DFT results

r2SCAN meta-GGA gives SnHgCuAgTe₄ [#82] (uniaxial strain ∥ [100]: -1.5%) a cell volume per atom of 31.9 Å³ per atom.
HSE06 hybrid DFT gives Tl3CoCl5 [I4/mcm] a calculated direct band gap of 3.60 eV and a calculated fundamental gap including spin–orbit effects of 3.50 eV.
r2SCAN meta-GGA gives the Zn vacancy neighboring a Mg dopant on a Zn site in InGaZnO₄ (IGZO) [#10] (ordered alloy phase) (remark: the host may rearrange around Mg_Zn–v_Zn(+1); a lower state of Mg_Zn–v_Zn(+1) may be missing; the host may rearrange around Mg_Zn–v_Zn(0)) a metastable E(+/0) - E_VBM of 0.13 eV.
r2SCAN+U gives Cr3(PO4)2 [P21/c] an average Bader volume per Cr atom of 11.4 Å^3, an average Bader volume per P atom of 2.8 Å^3 and an average Bader volume per O atom of 14.2 Å^3.
r2SCAN meta-GGA gives a (110)-oriented In₅ZnMg₄ surface [#123] (thickness t = 8.9 Å) an electronic DOS in a window of about ±0.2 eV centered on the Fermi energy of 0.392 states/eV per atom.
r2SCAN+rVV10 gives PdK₂Se₂ [#71] a 1D u_rms(K) at 298 K of 0.140 Å, a 1D u_rms(Pd) at 298 K of 0.099 Å and a 1D u_rms(Se) at 298 K of 0.112 Å.
r2SCAN+rVV10 predicts that Ba2La2Se5 [Cmce] (at 600 K) has a median phonon MFP for thermal transport of 8.4 nm, a thermal-conductivity-weighted median phonon group velocity of 2.0 km s⁻¹ and a median τ of heat-carrying phonons of 3.5 ps.
r2SCAN meta-GGA gives NaIO₂F₂ [#63] a cell volume per atom of 15.5 Å³ per atom. When it is measured, the volume is 15.43 Å³/atom (293 K, diffraction).